Computed values

We ran r²SCAN on Pd4Au3 (C2/m) and found that its energy above hull is 99 meV/atom, its cohesive energy is 3.81 eV/atom, its states at Fermi level is 0.77 per eV per atom, its unenhanced Sommerfeld coefficient is 12.67 mJ/(mol K²), its density is 14.72 g/cm³ and its formation energy with spin-orbit coupling is -0.006 eV/atom.
We ran r²SCAN on CaMg6Ag6 (Immm) and found that its energy above hull is 49 meV/atom, its cohesive energy is 2.45 eV/atom, its states at Fermi level is 0.40 per eV per atom, its unenhanced Sommerfeld coefficient is 12.1 mJ/(mol K²) and its density is 5.28 g/cm³.
We ran r²SCAN on Mg3Al2 (Cmmm) and found that its energy above hull is 59 meV/atom, its cohesive energy is 2.42 eV/atom, its states at Fermi level is 0.40 per eV per atom, its unenhanced Sommerfeld coefficient is 4.75 mJ/(mol K²) and its density is 2.10 g/cm³.
When K3Cd2RhO6 (C2/m) is calculated with r²SCAN, the energy above hull is 0.0 meV/atom, the cohesive energy is 3.54 eV/atom, the states at Fermi level is 0.17 per eV per atom, the unenhanced Sommerfeld coefficient is 4.8 mJ/(mol K²) and the density is 5.25 g/cm³.
We ran r²SCAN on Zr3CoNi (C2/m) and found that its energy above hull is 120 meV/atom, its cohesive energy is 5.48 eV/atom, its states at Fermi level is 0.82 per eV per atom, its unenhanced Sommerfeld coefficient is 9.65 mJ/(mol K²) and its density is 7.31 g/cm³.
We ran r2SCAN+rVV10 on La2YCBi (P4/mmm) and found that its energy above hull is 99 meV/atom, its cohesive energy is 5.26 eV/atom, its states at Fermi level is 0.65 per eV per atom, its unenhanced Sommerfeld coefficient is 7.65 mJ/(mol K²), its density is 7.30 g/cm³ and its formation energy with spin-orbit coupling is -0.634 eV/atom.
When Pd5InBi (P4/mmm) is calculated with r²SCAN, the energy above hull is 14 meV/atom, the cohesive energy is 3.99 eV/atom, the states at Fermi level is 0.20 per eV per atom, the unenhanced Sommerfeld coefficient is 3.22 mJ/(mol K²), the density is 11.33 g/cm³ and the formation energy with spin-orbit coupling is -0.370 eV/atom.
When LuGa (Cmcm) is calculated with r²SCAN, the energy above hull is 0.0 meV/atom, the cohesive energy is 4.27 eV/atom, the states at Fermi level is 0.54 per eV per atom, the unenhanced Sommerfeld coefficient is 2.56 mJ/(mol K²) and the density is 9.24 g/cm³.
When BaCo2Ga9 (P6/mmm) is calculated with r²SCAN, the energy above hull is 0.0 meV/atom, the cohesive energy is 3.42 eV/atom, the states at Fermi level is 0.14 per eV per atom, the unenhanced Sommerfeld coefficient is 4.0 mJ/(mol K²) and the density is 6.98 g/cm³.
We ran r²SCAN on LaZrAs (I4/mmm) and found that its energy above hull is 93 meV/atom, its cohesive energy is 5.30 eV/atom, its states at Fermi level is 0.55 per eV per atom, its unenhanced Sommerfeld coefficient is 3.90 mJ/(mol K²) and its density is 6.77 g/cm³.
When La3Rh2Pd2Ge4 (Immm) is calculated with r²SCAN, the energy above hull is 76 meV/atom, the cohesive energy is 5.16 eV/atom, the states at Fermi level is 0.60 per eV per atom, the unenhanced Sommerfeld coefficient is 15.5 mJ/(mol K²) and the density is 8.11 g/cm³.
When CoOCl2 (Immm) is calculated with r2SCAN+U+rVV10, the energy above hull is 292 meV/atom, the states at Fermi level is 0.66 per eV per atom, the unenhanced Sommerfeld coefficient is 6.16 mJ/(mol K²) and the density is 3.46 g/cm³.
When YCu4 (I4/mmm) is calculated with r²SCAN, the energy above hull is 91 meV/atom, the cohesive energy is 4.05 eV/atom, the states at Fermi level is 0.40 per eV per atom, the unenhanced Sommerfeld coefficient is 4.75 mJ/(mol K²) and the density is 7.49 g/cm³.
We ran r²SCAN on Zr6PtSi2 (P-62m) and found that its energy above hull is 78 meV/atom, its cohesive energy is 6.21 eV/atom, its states at Fermi level is 0.86 per eV per atom, its unenhanced Sommerfeld coefficient is 18.27 mJ/(mol K²), its density is 7.35 g/cm³ and its formation energy with spin-orbit coupling is -0.752 eV/atom.
We ran r²SCAN on Y4Rh2CuGa (P4/mmm) and found that its energy above hull is 68 meV/atom, its cohesive energy is 4.90 eV/atom, its states at Fermi level is 0.60 per eV per atom, its unenhanced Sommerfeld coefficient is 11.28 mJ/(mol K²) and its density is 6.91 g/cm³.
When CaLa2Co (R-3m) is calculated with r²SCAN, the energy above hull is 92 meV/atom, the cohesive energy is 3.62 eV/atom, the states at Fermi level is 0.95 per eV per atom, the unenhanced Sommerfeld coefficient is 8.96 mJ/(mol K²) and the density is 4.50 g/cm³.
We ran r²SCAN on Sr2Pd3CuZn4 (P-4m2) and found that its energy above hull is 38 meV/atom, its cohesive energy is 3.04 eV/atom, its states at Fermi level is 0.36 per eV per atom, its unenhanced Sommerfeld coefficient is 8.5 mJ/(mol K²) and its density is 6.97 g/cm³.
When AgCu2GeSe4 (I-42m) is calculated with r²SCAN, the energy above hull is 9 meV/atom, the cohesive energy is 3.35 eV/atom, the states at Fermi level is 0.70 per eV per atom, the unenhanced Sommerfeld coefficient is 13.20 mJ/(mol K²) and the density is 5.76 g/cm³.
When PtAu3In2 (C2/m) is calculated with r²SCAN, the energy above hull is 73 meV/atom, the cohesive energy is 3.70 eV/atom, the states at Fermi level is 0.30 per eV per atom, the unenhanced Sommerfeld coefficient is 4.32 mJ/(mol K²), the density is 14.6 g/cm³ and the formation energy with spin-orbit coupling is -0.227 eV/atom.
We ran r²SCAN on ZrCoRu2C (P4/mmm) and found that its energy above hull is 126 meV/atom, its cohesive energy is 6.40 eV/atom, its states at Fermi level is 0.27 per eV per atom, its unenhanced Sommerfeld coefficient is 3.15 mJ/(mol K²) and its density is 9.42 g/cm³.
When Ba2Pd6PtP (C2/m) is calculated with r²SCAN, the energy above hull is 41 meV/atom, the cohesive energy is 4.41 eV/atom, the states at Fermi level is 0.41 per eV per atom, the unenhanced Sommerfeld coefficient is 9.7 mJ/(mol K²), the density is 8.91 g/cm³ and the formation energy with spin-orbit coupling is -0.624 eV/atom.
We ran r²SCAN on ZrTaGa (P4/nmm) and found that its energy above hull is 26 meV/atom, its cohesive energy is 5.95 eV/atom, its states at Fermi level is 0.78 per eV per atom, its unenhanced Sommerfeld coefficient is 5.49 mJ/(mol K²), its density is 9.98 g/cm³ and its formation energy with spin-orbit coupling is -0.457 eV/atom.
We ran r²SCAN on Cr5Ir6Ga (Immm) and found that its energy above hull is 0.0 meV/atom, its cohesive energy is 5.54 eV/atom, its states at Fermi level is 0.87 per eV per atom, its unenhanced Sommerfeld coefficient is 24.6 mJ/(mol K²), its density is 15 g/cm³ and its formation energy with spin-orbit coupling is -0.283 eV/atom.
We ran r²SCAN on Au2InGa2 (P6_3/mmc) and found that its energy above hull is 0.0 meV/atom, its cohesive energy is 3.25 eV/atom, its states at Fermi level is 0.32 per eV per atom, its unenhanced Sommerfeld coefficient is 3.80 mJ/(mol K²), its density is 10.68 g/cm³ and its formation energy with spin-orbit coupling is -0.290 eV/atom.
We ran r²SCAN on CaLa2Au6 (P6/mmm) and found that its energy above hull is 13 meV/atom, its cohesive energy is 4.22 eV/atom, its states at Fermi level is 0.69 per eV per atom, its unenhanced Sommerfeld coefficient is 14.67 mJ/(mol K²), its density is 11.6 g/cm³ and its formation energy with spin-orbit coupling is -0.841 eV/atom.
When Nd3Rh4Sn13 (Pm-3n) is calculated with r²SCAN (remark: 4f levels left out), the energy above hull is 0.0 meV/atom, the states at Fermi level is 0.31 per eV per atom, the unenhanced Sommerfeld coefficient is 14.6 mJ/(mol K²), the density is 8.56 g/cm³ and the formation energy with spin-orbit coupling is -0.576 eV/atom.
When Ce2SbO2 (I4/mmm) is calculated with r²SCAN, the energy above hull is 0.0 meV/atom, the cohesive energy is 6.16 eV/atom, the states at Fermi level is 1.35 per eV per atom, the unenhanced Sommerfeld coefficient is 15.95 mJ/(mol K²), the density is 6.92 g/cm³ and the formation energy with spin-orbit coupling is -2.931 eV/atom.
We ran r2SCAN+rVV10 on EuIn2P2 (P63/mmc) and found that its energy above hull is 0.0 meV/atom, its cohesive energy is 3.75 eV/atom, its states at Fermi level is 0.03 per eV per atom, its unenhanced Sommerfeld coefficient is 0.40 mJ/(mol K²) and its density is 5.84 g/cm³. In the lab, it shows a density of 5.799 g/cm³ (hexagonal, single crystal, 90 K, X-ray density from lattice parameters).
When NaCl-type PaAs is calculated with r²SCAN, the energy above hull is 0.0 meV/atom, the cohesive energy is 5.83 eV/atom, the states at Fermi level is 0.82 per eV per atom, the unenhanced Sommerfeld coefficient is 3.86 mJ/(mol K²), the density is 10.52 g/cm³ and the formation energy with spin-orbit coupling is -1.238 eV/atom.
When CuMnNp2O8 (Cmmm) is calculated with r²SCAN, the energy above hull is 76 meV/atom, the cohesive energy is 5.70 eV/atom, the states at Fermi level is 0.17 per eV per atom, the unenhanced Sommerfeld coefficient is 4.8 mJ/(mol K²), the density is 8.22 g/cm³ and the formation energy with spin-orbit coupling is -2.522 eV/atom.
We ran r²SCAN on Ni8AlGe2 (C2/m) and found that its energy above hull is 76 meV/atom, its cohesive energy is 4.66 eV/atom, its states at Fermi level is 0.74 per eV per atom, its unenhanced Sommerfeld coefficient is 19.2 mJ/(mol K²) and its density is 8.59 g/cm³.
When Y5Sn3 (I4/mcm) is calculated with r²SCAN, the energy above hull is 48 meV/atom, the cohesive energy is 4.62 eV/atom, the states at Fermi level is 0.52 per eV per atom, the unenhanced Sommerfeld coefficient is 9.84 mJ/(mol K²), the density is 5.88 g/cm³ and the formation energy with spin-orbit coupling is -0.820 eV/atom. When Y5Sn3 (P63/mcm) is measured, the formation enthalpy is -582.4 kJ/mol, or -0.7545 eV/atom (calorimetry).